Calculated properties

We ran r2SCAN+rVV10 on PbCs4O4 (space group P2_1/c) and found that its distance to the next valence band is 0.00 eV.
When YAg7O12 (space group Im-3) is calculated with SevenNet-l3i5 (machine-learned potential), the volume is 12.7 Å³/atom.
We ran r2SCAN on La3AuSi3 (space group Imm2) and found that its computed band gap is 0.00 eV.
When TaZr2Ge6 (space group C222) is calculated with PET-OMat-S (machine-learned potential), the lowest optical phonon at the zone centre (negative if imaginary) is 81.88 cm⁻¹.
When GaAuCaBa (space group R3m) is calculated with PBEsol, the formation energy is -0.53 eV/atom.
We ran PBEsol+DMFT on Cu3SeF8 (space group C222) and found that its largest lasting moment of a d shell in the paramagnet is 0.000 μB, its largest instantaneous moment of a d shell is 0.092 μB and its mass enhancement of the quasiparticles is 1.000.
We ran r2SCAN+rVV10 on the P6/mmm LaGa2 (10-12)/P-3m1 BaMg2P2 (10-11) interface and found that its interface dipole is 1.60 eV.
We ran r2SCAN+rVV10 on C16H18Cl2N4 (space group P-1) and found that its mean Bader charge (C) is 0.28 e, its mean Bader charge (H) is 0.04 e, its mean Bader charge (N) is -1.19 e and its mean Bader charge (Cl) is -0.24 e.
We ran r2SCAN with HSE06 band edges on an yttrium dodecaboride contact on aluminum nitride (10-10) (remark: this method failed its lab check) and found that its electron barrier is 2.20 eV and its hole barrier is 3.41 eV.
We ran r2SCAN on Sn3Sr2O8 (space group C2/m) and found that its electron Frohlich coupling is 1.65, its electron polaron binding is 105 meV, its electron polaron mass is 0.50 m_e, its hole Frohlich coupling is 7.23 and its mean longitudinal polar phonon is 62 meV.
When a neutral vacant N site in Zr3YN4 (space group C2/m) (under nitrogen-rich conditions) is calculated with r2SCAN, the formation energy is 3.86 eV.
When the H interstitial in zircon-type bismuth orthovanadate (optimal growth conditions for forming the defect) is calculated with r2SCAN with HSE06 band edges (remark: further charges may be stable), the formation energy with Fermi level at valence band top (charge +1) is -1.71 eV, the formation energy with Fermi level at valence band top (charge 0) is 1.05 eV and the formation energy with Fermi level at valence band top (charge -1) is 5.23 eV.
When CrAuGeSe3 (space group Cmcm) is calculated with r2SCAN, the mean Bader basin volume (Au) is 24.1 Å³, the mean Bader basin volume (Cr) is 11.1 Å³, the mean Bader basin volume (Ge) is 16.9 Å³ and the mean Bader basin volume (Se) is 25.8 Å³.
When Pb2O3 (P21/c) is measured, the volume is 15.28 Å³/atom (diffraction). When Pb2O3 (space group P21/c) is calculated with r2SCAN+rVV10, the volume is 15.3 Å³/atom.
When MgCd4SSe4 (space group R3m) is calculated with r2SCAN+rVV10+SOC, the mean electron effective mass is 0.13 m_e.
When PbB4O7 (Pmn21) is measured, the formation enthalpy is -2858 kJ/mol (298 K). When lead tetraborate (PbB4O7) (space group Pmn2_1) is calculated with r2SCAN+rVV10, the formation energy is -2.48 eV/atom.
We ran r2SCAN + spin-orbit coupling on SnRh (space group P2_13) (remark: The undoped crystal's own electrons and holes change the coefficient by 10 μV/K or more up to 10²¹ per cm³ at 300 K, up to 10²¹ at 600 K and up to 10²¹ at 900 K, and the second set's often at heavier doping and lower temperature too. Those values hang on the overlap, and on giving electrons and holes the same relaxation time. HSE06 gives these bands no gap) and found that its undoped conductivity over relaxation time (300 K) is 67 ×10¹⁸ per Ω m s, its undoped conductivity over relaxation time (600 K) is 69 ×10¹⁸ per Ω m s and its undoped conductivity over relaxation time (900 K) is 75 ×10¹⁸ per Ω m s.
We ran r2SCAN+rVV10 on ZrTi2Te4 (space group C2/m) and found that its formation energy is -0.92 eV/atom.
We ran r2SCAN + spin-orbit coupling on free carriers (electrons) in LiMgN2H18B3 (space group P6_3/m) and found that its highest power factor over relaxation time (300 K) is 4.7 ×10¹⁰ W/(m K² s), its highest power factor over relaxation time (600 K) is 12 ×10¹⁰ W/(m K² s) and its highest power factor over relaxation time (900 K) is 19 ×10¹⁰ W/(m K² s).
We ran r2SCAN on L12 Mn3Sb and found that its net spin moment (with spin-orbit coupling) is 3.18 μB per formula unit.
When Se vacancy in WMo3Se8 (space group P-6m2) (site 2h at 1/3 2/3 0.44) is calculated with r2SCAN+rVV10 with HSE06 band edges, the zero phonon line (hole capture at charge -1) is 0.91 eV, the relaxation energy (hole capture at charge -1) is 0.07 eV, the emission peak if radiative (hole capture at charge -1) is 0.85 eV and the emission width at 300 K (hole capture at charge -1) is 0.14 eV.
When CoZrH2 (space group Cmcm) is calculated with r2SCAN, the density is 6.55 g/cm³, the energy above competing phases is 57 meV/atom, the cohesive energy is 4.18 eV/atom and the states at Fermi level is 0.21 per eV per atom.
When Ga3Al3Ag8 (space group Pm) (58% unlike-species pairs, Pm ordering) is calculated with PET-OMat-S (machine-learned potential), the volume is 17.4 Å³/atom.
When CuRb5Sb2 (space group R-3m) is calculated with PBEsol (remark: without LO-TO splitting), the highest zone-center phonon frequency is 240 cm-1.
When Co4Ba2O7Cl (space group P-1) is calculated with r2SCAN+U, the log moment slope with log volume is 0.84 and the hydrostatic bulk modulus is 72.7 GPa.
We ran r2SCAN with HSE06 band edges on a Sn dopant on a Bi site in PtCuBiS3 (space group P2_12_12_1) and found that its transition level above valence band (0/-1) is 0.08 eV and its transition level below conduction band (0/-1) is 1.19 eV.
When C5H17N2NaO11P2 (space group P-1) is calculated with r2SCAN+rVV10, the mean Bader charge (Na) is 0.90 e, the mean Bader charge (C) is 0.27 e, the mean Bader charge (P) is 3.62 e, the mean Bader charge (O) is -1.40 e, the mean Bader charge (N) is -1.36 e and the mean Bader charge (H) is 0.50 e.
We ran r2SCAN+rVV10 on Np2UNa2S6 (space group C2/m) and found that its volume is 25.3 Å³/atom.
When a Mg dopant on a Be site in BeCN2 (space group I-42d) (reservoirs: phases into which the host would decompose) is calculated with r2SCAN with HSE06 band edges (remark: further charges may be stable), the formation energy with Fermi level in mid gap is 0.67 eV.
When VPuInCl6 (space group P-31c) is calculated with r2SCAN+U, the sizes of spin moments (with spin-orbit coupling, Pu) is 4.56 μB and the sizes of spin moments (with spin-orbit coupling, V) is 2.50 μB.
As measured, Ag (Fm-3m) has a work function of 4.5 eV (value at 0 K). When the (311) surface of Ag (space group Fm-3m) (9.8 Å film) is calculated with LDA, the work function is 4.64 eV.
When Mo2NaO2Cl6 (space group C2/m) is calculated with r2SCAN+U+rVV10, the plasma frequency is 1.89 eV, the rms Fermi velocity is 3.50 ×10⁵ m/s, the resistivity times mean free path is 60.6 ×10⁻¹⁶ Ω m², the lowest plasma frequency is 0.02 eV, the highest plasma frequency is 3.26 eV and the resistivity times mean free path along best axis is 21.1 ×10⁻¹⁶ Ω m².